r²SCAN predicts that Pr2SiO4Te (Pbcm) (remark: 4f levels left out) has a calculated least direct gap of 2.48 eV, a calculated band gap with spin-orbit coupling of 2.41 eV and a calculated least direct gap with spin-orbit coupling of 2.41 eV.

HSE gives monoclinic K$_{2}$PbZrTe$_{4}$ (P2/m) a calculated least direct gap of 0.85 eV, a calculated band gap with spin-orbit coupling of 0.56 eV and a calculated least direct gap with spin-orbit coupling of 0.69 eV.

HSE gives orthorhombic UON (Pnma) a calculated least direct gap of 2.20 eV.

HSE gives orthorhombic YCmZr$_{2}$O$_{7}$ (Imma) a calculated least direct gap of 4.34 eV and a calculated band gap with spin-orbit coupling of 3.75 eV.

HSE predicts that triclinic Cu$_{2}$InAlSe$_{2}$S$_{2}$ (P1) has a calculated least direct gap of 1.73 eV.

HSE gives CsRbSiTeS2 (C2/m) a calculated least direct gap of 3.11 eV, a calculated band gap with spin-orbit coupling of 2.86 eV and a calculated least direct gap with spin-orbit coupling of 3.01 eV.

HSE gives orthorhombic perovskite SmScO$_{3}$ (remark: 4f levels left out) a calculated least direct gap of 6.23 eV and a calculated band gap with spin-orbit coupling of 6.22 eV. In experiments on SmScO3 (Pnma), the optical gap is 5.55 eV (from extrapolating the direct absorption edge, at an unstated temperature, by spectroscopic ellipsometry, on a film) and the band gap is 5.55 eV (film, ellipsometry).

HSE gives BaAgCdCl6 (C2) a calculated least direct gap of 1.70 eV.

HSE predicts that Sr3SbCl3 (Pm-3m) has a calculated least direct gap of 2.40 eV, a calculated band gap with spin-orbit coupling of 2.24 eV and a calculated least direct gap with spin-orbit coupling of 2.24 eV.

HSE predicts that orthorhombic CdAlBiTe (Pca2$_{1}$) has a calculated least direct gap of 0.92 eV.

r2SCANh predicts that paraelectric LiTaO$_{3}$ has a calculated least direct gap of 4.69 eV, a calculated band gap with spin-orbit coupling of 4.55 eV, a density of 7.44 g/cm³ and an energy above competing phases of 17 meV/atom. As measured, LiTaO3 (R3c) has a smallest direct gap of 4.9 eV (298 K), a band gap of 4.7 eV and a density of 7450 kg/m³ (single crystal, trigonal 3m).

HSE gives NOF (Pnma) a calculated least direct gap of 4.67 eV.

HSE predicts that triclinic V$_{4}$O$_{5}$F$_{7}$ (P1) has a calculated least direct gap of 3.05 eV.

PBE0 predicts that NaSc(SeO3)2 (Pnma) (on the r2SCAN structure) has a calculated least direct gap of 6.20 eV. When it is measured, the optical gap is 5.5 eV (298 K, UV-vis diffuse reflectance).

HSE gives orthorhombic BaAuSeF (Cmme) a calculated least direct gap of 2.40 eV, a calculated band gap with spin-orbit coupling of 2.22 eV and a calculated least direct gap with spin-orbit coupling of 2.24 eV.

HSE gives monoclinic LaAcBe$_{2}$O$_{5}$ (Cc) a calculated least direct gap of 5.77 eV and a calculated band gap with spin-orbit coupling of 5.76 eV.

HSE gives rhombohedral GdBiO$_{3}$ (R-3) a calculated least direct gap of 3.89 eV. In the lab, GdBiO3 (fluorite-type cubic, Fm-3m) shows a band gap of 2.25 eV (powder, UV-Vis diffuse reflectance).

HSE gives monoclinic AgHgPS$_{3}$ (Cc) a calculated least direct gap of 2.23 eV, a calculated band gap with spin-orbit coupling of 2.00 eV and a calculated least direct gap with spin-orbit coupling of 2.23 eV.

r²SCAN gives orthorhombic Ca$_{7}$SiN$_{6}$ (Pbcn) a calculated least direct gap of 2.35 eV.

HSE predicts that K₃PuNb₂O₉ (P3̄m1) has a calculated least direct gap of 2.67 eV.

HSE predicts that K2Sr2UO6 (C2/m) has a calculated least direct gap of 4.28 eV, a calculated band gap with spin-orbit coupling of 3.92 eV and a calculated least direct gap with spin-orbit coupling of 3.92 eV.

HSE predicts that monoclinic SrAg$_{2}$CuF$_{6}$ (P2$_{1}$/c) has a calculated least direct gap of 3.87 eV.

HSE predicts that rhombohedral Cs$_{2}$LiAu$_{3}$F$_{12}$ (R-3) has a calculated least direct gap of 4.65 eV, a calculated band gap with spin-orbit coupling of 4.52 eV and a calculated least direct gap with spin-orbit coupling of 4.56 eV.

HSE gives orthorhombic CsCuS$_{4}$ (P2$_{1}$2$_{1}$2$_{1}$) a calculated least direct gap of 2.87 eV and a calculated band gap with spin-orbit coupling of 2.84 eV.